Calculated properties

hybrid DFT (HSE06) gives wurtzite-derived Mg₂SbN₃ (Cmc2₁, No. 36) a calculated direct gap Eg^dir of 2.70 eV and a calculated energy gap including spin-orbit interaction of 2.70 eV.
hybrid DFT (HSE06) gives C₁₄H₁₄Cl₂FeN₃O₃ (P-1, No. 2) a calculated direct gap Eg^dir of 3.37 eV.
GW (G₀W₀@r²SCAN) gives wolframite-type MgWO4 (P2/c) a calculated direct gap Eg^dir of 5.44 eV, a Z_VBM of 0.76, a renormalisation factor Z at the conduction-band minimum of 0.80, a calculated energy gap including spin-orbit interaction of 5.39 eV and a calculated min. direct gap (incl. SOC) of 5.42 eV. As measured, MgWO4 (P2/c) has a band gap of 4.95 eV (77 K, excitation threshold of thermally stimulated luminescence) and an optical gap of 4.17 eV (at an unstated temperature, by ultraviolet–visible spectroscopy, on a sample made by solid-state reaction).
hybrid DFT (HSE06) gives Li₂SrPuCl₈ (P2/m, No. 10) a calculated direct gap Eg^dir of 2.49 eV.
hybrid DFT (HSE06) predicts that K₂NpHfO₆ (Fm-3m, No. 225) has a calculated direct gap Eg^dir of 3.73 eV.
hybrid DFT (HSE06) predicts that Cs₂Ce₂PuSe₆ (C2/m, No. 12) has a calculated direct gap Eg^dir of 1.19 eV.
HSE06 with spin-orbit coupling predicts that Li(H2SeO3)(HSeO3) (Pc) (on the r2SCAN structure) has a calculated direct gap Eg^dir of 5.94 eV. When Li(H2SeO3)(HSeO3) (Pc) is measured, the optical gap is 4.9 eV (single crystal, 298 K, approximate value, optical absorption edge).
hybrid DFT (HSE06) gives BaSr2Hf2O7 (I4/mmm) a calculated direct gap Eg^dir of 5.36 eV, a calculated energy gap including spin-orbit interaction of 5.15 eV and a calculated min. direct gap (incl. SOC) of 5.29 eV.